r2SCAN run on MnPdPtCu (space group F-43m) finished: B_0 = 173 GPa
r2SCAN+rVV10 run on HfF4·3H2O (space group P21/c) finished: B_0 = 34 GPa
r2SCAN+rVV10 run on lithium lanthanum tin telluride LiLa3SnTe3 (space group Cc) finished: B_0 = 47 GPa
r2SCAN run on Ca11As4Se5 (space group P-1) finished: B_0 = 37 GPa
PET-MAD-S 1.6 (machine-learned potential) run on intermetallic V5Pt (space group C2/m) finished: B_0 = 182 GPa
HSE06+D3 run on AlB2-type TiB2 (space group P6/mmm) finished: B_0 = 293 GPa; vs experimental value: bulk modulus = 260 GPa (powder, high-pressure X-ray diffraction)
HSE06 run on CaNi2SiAs (space group I4mm) finished: B_0 = 109 GPa
r2SCAN run on hexagonal LiCdBO3 finished: B_0 = 97 GPa
r2SCAN run on intermetallic BaSr2Ca (space group Pmm2) finished: B_0 = 12 GPa
PET-OMat-S (machine-learned potential) run on intermetallic MnCu4Cd5 (space group P4/mmm) finished: B_0 = 81 GPa
r2SCAN run on SrY3Al8 (space group P3m1) finished: B_0 = 74 GPa
PBEsol run on lithium indium germanide Li2In3Ge3 (space group P-3m1) finished: B_0 = 47 GPa
MACE-MPA-0 (machine-learned potential) run on nickel silicide Ni5Si (space group Pmmn) finished: B_0 = 206 GPa
r2SCAN run on barium ruthenium rhodium germanide BaRuRhGe2 (space group I-4m2) finished: B_0 = 70 GPa
r2SCAN run on intermetallic HfV6Mn2 (space group C2/m) finished: B_0 = 196 GPa
r2SCAN run on zirconium indium nitride Zr4In2N (space group I41/amd) finished: B_0 = 123 GPa
r2SCAN run on Y7ScO12 (space group C2/c) finished: B_0 = 151 GPa
r2SCAN run on intermetallic Nb6AuIn (space group Pm-3) finished: B_0 = 178 GPa
r2SCAN run on MgGaON (space group Pca21) finished: B_0 = 154 GPa
r2SCAN run on half-Heusler MnIrSb (space group F-43m) finished: B_0 = 138 GPa
MACE-MPA-0 (machine-learned potential) run on Sc5Ag4Zn (space group P4/mmm) finished: B_0 = 70 GPa
r2SCAN run on Sc5BSe4 (space group I4/m) finished: B_0 = 84 GPa
r2SCAN run on chromium arsenide Cr2As (space group P-62m) finished: B_0 = 91 GPa
r2SCAN run on parakeldyshite (Na2ZrSi2O7) finished: B_0 = 59 GPa
r2SCAN run on intermetallic LaAu5 (space group P6/mmm) finished: B_0 = 121 GPa
PBEsol run on Rb4HICl2 (space group Cmmm) finished: B_0 = 13 GPa
r2SCAN+U run on InGaVF6 (space group P312) finished: B_0 = 40 GPa
PET-OMAD-S (machine-learned potential) run on titanium sulfide Ti5S4 (space group I4/m) finished: B_0 = 100 GPa
r2SCAN run on SmAu3Al7 (space group R-3c) finished: B_0 = 112 GPa
r2SCAN run on Sr2Cu3O4Br2 (space group I4/mmm) finished: B_0 = 63 GPa
r2SCAN run on intermetallic Hf6CoBi2 (space group P-62m) finished: B_0 = 122 GPa
r2SCAN+rVV10 run on epsilon-InSe finished: B_0 = 28 GPa; vs experimental value: InSe (3-layer polytype, R3m): bulk modulus = 24 GPa (single crystal, single-crystal X-ray diffraction under pressure)